r2SCAN+SOC gives hexagonal WC (space group P-6m2) (remark: The undoped crystal's own electrons and holes change the coefficient by 10 μV/K or more up to 10²¹ per cm³ at 300 K, up to 10²¹ at 600 K and up to 10²¹ at 900 K, and the second set's often at heavier doping and lower temperature too. Those values hang on the overlap, and on giving electrons and holes the same relaxation time. r2SCAN can close a real gap. HSE06 gives these bands no gap) a undoped conductivity over relaxation time (300 K) of 160 ×10¹⁸ per Ω m s, a undoped conductivity over relaxation time (600 K) of 170 ×10¹⁸ per Ω m s and a undoped conductivity over relaxation time (900 K) of 170 ×10¹⁸ per Ω m s.

r2SCAN+rVV10 shifted to the HSE06 gap predicts that CeSnAsN (space group R-3m) has a calculated onset above band gap of 0.09 eV, an onset of direct absorption at 10 per μm of 1.12 eV, a direct absorption at 589 nm of 45 per μm and an efficiency of an ideal solar cell 0.5 μm thick by direct absorption of 19.6 %.

DFT-r2SCAN predicts that Fe3V3Ta6C2 (space group Imm2, No. 44) has an electrons per atom (filled shells, Ta 5d) of 4.0, a band centre from the Fermi level (filled shells, Ta 5d) of -2.65 eV, an electrons per atom (filled shells, V 3d) of 3.9, a band centre from the Fermi level (filled shells, V 3d) of -1.75 eV, an electrons per atom (filled shells, Fe 3d) of 6.7 and a band centre from the Fermi level (filled shells, Fe 3d) of -2.57 eV.

DFT-HSE06 gives Sb in place of Ge or Si at the interface of Si0.75Ge0.25 on Si(001) (1.69×10¹⁴ per cm²) (remark: the alloy is an ordered stand-in) an energy relative to the main interface site (in place of Si, in the interior of Si) of 0.03 eV, an energy relative to the main interface site (in place of Si, in the second atomic layer of Si) of 0.01 eV, an energy relative to the main interface site (in place of Ge, in the second atomic layer of Si0.75Ge0.25) of 0.00 eV and an energy relative to the main interface site (in place of Ge, in the interior of Si0.75Ge0.25) of -0.01 eV.

r2SCAN shifted to the HSE06 gap gives BiCuMo2O8 (space group P1) a calculated onset above band gap of 0.25 eV, an onset of direct absorption at 10 per μm of 2.19 eV, a direct absorption at 589 nm of 4.1 per μm and an efficiency of an ideal solar cell 0.5 μm thick by direct absorption of 18.9 %.

DFT-r2SCAN predicts that SnErGe (space group Cmcm, No. 63) has an elastic constant (C11) of 141 GPa, an elastic constant (C12) of 49.5 GPa, an elastic constant (C13) of 64.9 GPa, an elastic constant (C22) of 90.2 GPa, an elastic constant (C23) of 42.3 GPa and an elastic constant (C33) of 144 GPa.

r2SCAN with HSE06 band edges gives Zn vacancy in stannite CuZn2InS4 (space group I-42m) (remark: further charges may be stable) a unpaired electrons (charge -1) of 1 and a unpaired electrons (charge -2) of 0.00.

DFT-r2SCAN gives TlMgAcH (space group P4/nmm, No. 129) a field gradient Vzz (Tl) of 8.61 ×10²¹ V/m², a field gradient's asymmetry (Tl) of 0.00, a field gradient Vzz (H) of -0.14 ×10²¹ V/m², a field gradient's asymmetry (H) of 0.00, a quadrupole coupling size (H) of 0.0099 MHz and a highest NQR line (H) of 0.0074 MHz.

r2SCAN+SOC gives KFrSe5 (space group Cm, No. 8) a valence spin splitting of 1 meV, a valence spin splitting coefficient α of 0.09 eV Å, a conduction spin splitting of 4 meV and a conduction spin splitting coefficient α of 0.10 eV Å.

DFT-r2SCAN predicts that Sn2Ni (space group Cmce, No. 64) has a field gradient Vzz (Ni) of -0.98 ×10²¹ V/m², a field gradient's asymmetry (Ni) of 0.17, a quadrupole coupling size (Ni) of 3.83 MHz and a highest NQR line (Ni) of 1.92 MHz.

r2SCAN+rVV10 predicts that SnSr2SbS5 (space group Cmc21, No. 36) has a mean Bader basin volume (Sr) of 19.3 Å³, a mean Bader basin volume (Sn) of 18.9 Å³, a mean Bader basin volume (Sb) of 21.9 Å³ and a mean Bader basin volume (S) of 29.4 Å³.

In experiments on ZrSe2 (P-3m1), the smallest direct gap is 1.61 eV. G0W0 from HSE06 gives CdI2-type ZrSe2 (at the r2SCAN+rVV10 geometry) a calculated least direct gap of 2.23 eV.